Computed values

In experiments on Au (Fm-3m), the volume is 16.96 Å³/atom (diffraction). When gold (Au) in R-3m, #166 is calculated with optPBE-vdW, the volume is 18.3 Å³/atom.
When electrons in scandium oxyfluoride (ScOF) in P2$_{1}$/c, #14 is calculated with r2SCAN + spin-orbit coupling (remark: The electrons are so heavy that they may hop rather than move in bands, which the calculation assumes), the Seebeck coefficient at 300 K (doping 1e+18 per cm³) is -784 μV/K, the Seebeck coefficient at 300 K (doping 1e+19 per cm³) is -586 μV/K, the Seebeck coefficient at 300 K (doping 1e+20 per cm³) is -388 μV/K and the Seebeck coefficient at 300 K (doping 1e+21 per cm³) is -192 μV/K.
When potassium cobalt formate (KCo(HCO$_{2}$)$_{3}$) in C2/c, #15 is calculated with r2SCAN+U, the magnetic moment is 0.21 μB/atom.
We ran HSE06 on Ba$_{3}$In$_{2}$PaO$_{9}$ in P-3m1, #164 and found that its sizes of the largest moments within atomic spheres (O) is 0.25 μB.
When schuetteite (mercuric subsulfate) in P3$_{1}$, #144 is calculated with r2SCAN, the elastic constant (C15) is -2.1 GPa.
When BaSrBiMgO6 in F-43m is calculated with HSE06, the calculated gap of one spin is 3.34 eV.
When HfZr$_{4}$Rh in C2/m, #12 is calculated with r2SCAN, the width of hyperbolic range is 0.00 eV and the mean interband ε2 from 800 to 2500 nm is 51.
When ordered W$_{0.75}$Mo$_{0.25}$Se$_{2}$ in P-6m2, #187 (300 K) is calculated with r2SCAN+rVV10, the cubic forces at classical thermal displacements percent of harmonic is 12, the four phonon percent of heat carrying phonons scattering is 2 and the tunnelling percent of conductivity is 0.00.
We ran LC-ωPBE on BaSrCaAs2 in Cmc21 and found that its calculated band gap is 6.23 eV.
When TiV$_{3}$O$_{9}$ in Cc, #9 is calculated with r2SCAN+U, the volume is 15.4 Å³/atom.
We ran r2SCAN+D4 on a (001) slab of zavaritskite (bismuth oxide fluoride) and found that its surface energy is 0.34 J/m2.
When Pd2TiSb in P4/mmm is calculated with r2SCAN, the reflectance (450 nm) is 49 %, the reflectance (550 nm) is 49 %, the reflectance (633 nm) is 45 % and the reflectance (650 nm) is 45 %.